Calculated properties

At the r2SCAN level, L10 FePd shows a fractional change in magnetic moment per fractional change in volume of 0.30 and a K of 179 GPa.
At the r2SCAN level, TiPdIn (P63/mmc) shows a fractional change in magnetic moment per fractional change in volume of 3.80 and a K of 127 GPa.
According to r2SCAN, orthorhombic CrRu5 (Amm2, No. 38) has a fractional change in magnetic moment per fractional change in volume of 3.09 and a K of 285 GPa.
According to r2SCAN, pyrochlore Gd2Ir2O7 has a fractional change in magnetic moment per fractional change in volume of 0.02 and a K of 215 GPa.
At the r2SCAN level, Fe3Ir2Pt (P4/mmm) shows a fractional change in magnetic moment per fractional change in volume of 0.59 and a K of 235 GPa.
According to r2SCAN, VRhPtZn (P4mm) has a fractional change in magnetic moment per fractional change in volume of 2.60 and a K of 209 GPa.
According to r2SCAN, orthorhombic Mn2GaAl (Pmmm, No. 47) has a fractional change in magnetic moment per fractional change in volume of 0.85 and a K of 100 GPa.
According to r2SCAN, tetragonal Co2FeAl (P4/mmm, No. 123) has a fractional change in magnetic moment per fractional change in volume of 0.40 and a K of 198 GPa.
At the r2SCAN level, W6Fe7 (R-3m) shows a fractional change in magnetic moment per fractional change in volume of 2.15 and a K of 221 GPa.
At the r2SCAN level, CaCu5-type EuCu5 shows a fractional change in magnetic moment per fractional change in volume of 0.07 and a K of 101 GPa.
At the r2SCAN level, tetragonal Sc3ZrZn4 (P4/mmm, No. 123) shows a fractional change in magnetic moment per fractional change in volume of 2.38 and a K of 88.7 GPa.
At the r2SCAN level, tetragonal MnPd9Sn2 (P4/mmm, No. 123) shows a fractional change in magnetic moment per fractional change in volume of 0.23 and a K of 164 GPa.
At the r2SCAN level, cubic Mn3Ga (Fm-3m, No. 225) shows a fractional change in magnetic moment per fractional change in volume of 0.57 and a K of 93.1 GPa.
At the r2SCAN level, rhombohedral Y3Fe8Al (R3m, No. 160) shows a fractional change in magnetic moment per fractional change in volume of 0.91 and a K of 95.7 GPa.
At the r2SCAN level, hexagonal Dy2Co7B3 (P6/mmm, No. 191) (remark: 4f moments left out) shows a fractional change in magnetic moment per fractional change in volume of 1.10 and a K of 193 GPa.
At the r2SCAN level, monoclinic Fe5Pd7 (C2/m, No. 12) shows a fractional change in magnetic moment per fractional change in volume of 0.34 and a K of 174 GPa.
According to r2SCAN, monoclinic Sr2CoGa6 (C2/m, No. 12) has a fractional change in magnetic moment per fractional change in volume of 1.92 and a K of 41.9 GPa.
At the r²SCAN+U level, orthorhombic NiTa2O6 (Pbcn, No. 60) shows a fractional change in magnetic moment per fractional change in volume of -0.03 and a K of 172 GPa.
At the r2SCAN level, hexagonal La3CoAl3Si2 (P-62m, No. 189) shows a fractional change in magnetic moment per fractional change in volume of 3.93 and a K of 74.1 GPa.
According to r²SCAN+rVV10, tetragonal VTe4 (P4/nbm, No. 125) has a fractional change in magnetic moment per fractional change in volume of 0.72 and a K of 27.3 GPa.
At the r2SCAN level, TaNb2Mn8Al (P3m1) shows a fractional change in magnetic moment per fractional change in volume of 2.11 and a K of 97.6 GPa.
At the r2SCAN level, trigonal NiIrGa (P3m1, No. 156) shows a fractional change in magnetic moment per fractional change in volume of 1.54 and a K of 232 GPa.
At the r2SCAN level, cubic Ba2YRhO6 (Fm-3m, No. 225) shows a fractional change in magnetic moment per fractional change in volume of 0.08 and a K of 147 GPa.
According to r²SCAN+U, cubic Sr2FeZrO6 (Fm-3m, No. 225) has a fractional change in magnetic moment per fractional change in volume of 0.39 and a K of 161 GPa.
According to r2SCAN, orthorhombic Y7Au2Se2 (Imm2, No. 44) has a fractional change in magnetic moment per fractional change in volume of -0.18 and a K of 66.2 GPa.
At the r2SCAN level, V4CoRh4 (I4/mmm) shows a fractional change in magnetic moment per fractional change in volume of 6.93 and a K of 219 GPa.
At the r2SCAN level, rhombohedral NaSr3PdO6 (R-3c, No. 167) shows a fractional change in magnetic moment per fractional change in volume of 0.09 and a K of 103 GPa.
At the r²SCAN+rVV10 level, NiSbSe4 (P2/m) shows a fractional change in magnetic moment per fractional change in volume of 2.09 and a K of 32.4 GPa.
Experimentally, YbFe2Ge2 (I4/mmm) has a bulk modulus of 161 GPa (powder, 295 K, synchrotron XRD in a diamond anvil cell to 53 GPa). According to r2SCAN, tetragonal YbFe2Ge2 (I4/mmm, No. 139) has a fractional change in magnetic moment per fractional change in volume of 0.59 and a K of 94.5 GPa.
According to r2SCAN, tetragonal Sc4MnRu3 (I4/mmm, No. 139) has a fractional change in magnetic moment per fractional change in volume of 0.70 and a K of 126 GPa.
According to r2SCAN, MnNiSb2 (P-3m1) has a fractional change in magnetic moment per fractional change in volume of 0.84 and a K of 77.9 GPa.
According to r2SCAN, tetragonal LaY3Mn4Si4 (P4mm, No. 99) has a fractional change in magnetic moment per fractional change in volume of 0.57 and a K of 78.6 GPa.